At the DFT-PBE level, Heusler Co2MnSi shows a lattice constant a of 5.630 Å. When Co2MnSi (Fm-3m) is measured, a = 5.654 Å (L21, 298 K).

At the DFT-r2SCAN level, NiRhF6 (space group R-3) ((0001) plane strained biaxially by -1.2%) shows a lattice constant a of 4.856 Å, a lattice constant c of 13.60 Å, a density of 4.942 g/cm³, a mean distance to the nearest neighbour of 1.931 Å, a shortest distance from F to its first shell of neighbours of 1.927 Å and a longest distance from F to its first shell of neighbours of 1.963 Å.

According to vdW-DF3-opt2, SbF3 (space group Ama2) has a lattice constant a of 7.178 Å, a lattice constant b of 7.346 Å and a lattice constant c of 4.818 Å. In experiments on SbF3 (Ama2), a = 7.26, b = 7.46, c = 4.95 Å (single crystal, single-crystal diffraction, on the paper's own axes).

According to DFT-PBE, TaCl3 (space group C2/m) has a lattice constant a of 6.273 Å, a lattice constant b of 9.916 Å, a lattice constant c of 7.151 Å and a cell angle β of 98.03 degrees.

At the DFT-r2SCAN level, Ga2AlBN4 (space group P-42m) (-0.75% biaxial strain in the (001) plane) shows a lattice constant a of 4.221 Å, a lattice constant c of 4.283 Å, a density of 5.077 g/cm³, a mean distance to the nearest neighbour of 1.742 Å, a shortest distance from B to its first shell of neighbours of 1.641 Å and a longest distance from B to its first shell of neighbours of 1.641 Å.

At the DFT-r2SCAN level, CaCu2O3 (space group Pmmn) ((001) plane strained biaxially by +0.5%) shows a lattice constant a of 4.094 Å, a lattice constant b of 10.17 Å, a lattice constant c of 3.528 Å, a density of 4.864 g/cm³, a mean distance to the nearest neighbour of 1.927 Å and a shortest distance from O to its first shell of neighbours of 1.855 Å. Experimentally, CaCu2O3 (orthorhombic buckled two-leg ladder, Pmmn) has a = 9.949 Å (10 K, Pmmn setting, neutron powder diffraction, on the paper's own axes).

At the DFT-r2SCAN level, Hf4MgN2S (space group P-6m2) shows a lattice constant a of 3.267 Å, a lattice constant c of 13.55 Å, a density of 10.58 g/cm³ and a mean distance to the nearest neighbour of 2.399 Å.

At the optB86b-vdW level, B27 TiSi shows a lattice constant a of 6.508 Å, a lattice constant b of 3.636 Å and a lattice constant c of 4.989 Å. Experiment gives TiSi (Pnma) a = 6.55, b = 3.64, c = 4.99 Å (published cell of synthetic TiSi, on the paper's own axes).

According to DFT-r2SCAN, Ta5Mo2 (space group C2/m) has a lattice constant a of 10.33 Å, a lattice constant b of 3.241 Å, a lattice constant c of 7.310 Å, a density of 15.06 g/cm³, a mean distance to the nearest neighbour of 2.746 Å and a β of the conventional cell of 98.92 °.

According to BLYP, A15 Ti3Ir (space group Pm-3n) has a lattice constant a of 5.071 Å. When it is measured, a = 5.009 Å (A15).

According to vdW-DF2, Heusler Pd2ZrAl has a lattice constant a of 6.606 Å. Measurements on Pd2ZrAl (Fm-3m) find a = 6.406 Å (polycrystal, powder XRD).

According to DFT-r2SCAN, lead replacing titanium (Pb_Ti) (3-fold site) in TiO (space group P-62m) (1/18 substitution) has a lattice constant a of 5.062 Å, a lattice constant c of 2.847 Å, a mean distance from the doped site to its 3 nearest neighbours of 2.303 Å and a change in volume per atom of 2.672 %.

According to optB88-vdW, Li2MoO3(TeO3) (space group P21/c) has a lattice constant a of 5.383 Å, a lattice constant b of 13.129 Å, a lattice constant c of 8.458 Å and a cell angle β of 124.84 degrees.

According to r2SCAN+D3(BJ), Na2ThBr6 (space group P-31m) has a lattice constant a of 7.334 Å, a lattice constant c of 6.371 Å, a density of 4.238 g/cm³, a mean distance to the nearest neighbour of 2.874 Å and a mean distance from Br to its 3 nearest neighbours of 2.919 Å.

According to DFT-r2SCAN, Ag substituting for Ni (12-fold site) in Ca3Ni7B2 (space group C2/m) (1 in 21) has a lattice constant a of 8.907 Å, a lattice constant b of 5.125 Å, a lattice constant c of 7.687 Å, a mean distance from the doped site to its 2 nearest neighbours of 2.281 Å and a change in volume per atom of 2.008 %.

At the DFT-PBEsol level, Ti2TaVC4 (space group P2/m) shows a lattice constant a of 5.245 Å, a lattice constant b of 3.040 Å, a lattice constant c of 5.264 Å, a density of 7.881 g/cm³, a mean distance to the nearest neighbour of 2.133 Å and a β of the conventional cell of 109.4 °.